{"compound": "scheelite SrWO4", "space_group": "I41/a", "system": "+1.5% uniaxial strain along [110]", "method": "PBEsol", "volume [Å³/atom]": 14.6}
{"compound": "NbRhAl2", "space_group": "P4/mmm", "method": "r²SCAN", "volume [Å³/atom]": 14.9}
{"compound": "stannite Cu2ZnSiTe4", "space_group": "I-42m", "method": "HSE06", "volume [Å³/atom]": 26.9}
{"compound": "SrScZrN3", "space_group": "I4mm", "method": "r²SCAN", "volume [Å³/atom]": 15.4}
{"compound": "NaCl-type americium monoxide", "method": "r²SCAN", "volume [Å³/atom]": 16.0}
{"compound": "La2AgAuGe2", "space_group": "P3m1", "method": "r²SCAN", "volume [Å³/atom]": 24.0}
{"compound": "TiNbSi3C5", "space_group": "P3m1", "method": "PBEsol", "volume [Å³/atom]": 11.6}
{"compound": "MoCl6", "space_group": "P-31m", "system": "at 0.5 GPa", "method": "HSE06+D3", "volume [Å³/atom]": 25.6}
{"compound": "SrPt2In5", "space_group": "Immm", "method": "r²SCAN", "volume [Å³/atom]": 23.6}
{"compound": "UHf3N4", "space_group": "R-3m", "method": "r²SCAN", "volume [Å³/atom]": 12.3}
{"compound": "V6RuPd", "space_group": "Pm-3", "method": "SevenNet-0 (machine-learned potential)", "volume [Å³/atom]": 13.8}
{"compound": "double perovskite Sr2YbNbO6", "method": "r²SCAN", "volume [Å³/atom]": 13.8, "measured": "volume 13.83 Å³/atom (295 K, diffraction)"}
{"compound": "MgPdCuGe", "space_group": "F-43m", "method": "r²SCAN", "volume [Å³/atom]": 14.6}
{"compound": "Ti2CoP", "space_group": "P21/m", "method": "r²SCAN", "volume [Å³/atom]": 13.8}
{"compound": "KSi2P3", "space_group": "C2/c", "method": "vdW-DF2", "volume [Å³/atom]": 24.0, "measured": "volume 22.44 Å³/atom (296 K, diffraction)"}
{"compound": "MgAg6Ga", "space_group": "P4/mmm", "method": "r²SCAN", "volume [Å³/atom]": 17.2}
{"compound": "α-Sr2V2O7", "space_group": "P-1", "method": "HSE06", "volume [Å³/atom]": 14.8, "measured": "Sr2V2O7 (P41): volume 14.50 Å³/atom (diffraction)"}
{"compound": "NaSbSe3", "space_group": "C2/m", "method": "HSE06", "volume [Å³/atom]": 30.9}
{"compound": "CuFeO2 (cuprous ferrite)", "space_group": "I213", "method": "r2SCAN+U", "volume [Å³/atom]": 16.7, "measured": "CuFeO2 (R-3m): volume 11.41 Å³/atom (diffraction)"}
{"compound": "YAuCuIn", "space_group": "Imm2", "method": "PET-MAD-S 1.6 (machine-learned potential)", "volume [Å³/atom]": 19.7}
{"compound": "K4Ce3MnSe8", "space_group": "R-3m", "method": "r2SCAN+rVV10", "volume [Å³/atom]": 29.4}
{"compound": "Sc3RhGaAl2Ge2", "space_group": "Amm2", "method": "r²SCAN", "volume [Å³/atom]": 17.3}
{"compound": "Tl4C2Te5Se", "space_group": "C2", "method": "r²SCAN", "volume [Å³/atom]": 32.2}
{"compound": "ZnWO4 (zinc tungstate)", "space_group": "P2/c", "method": "PBEsol", "volume [Å³/atom]": 10.9, "measured": "volume 11.07 Å³/atom (293 K, diffraction)"}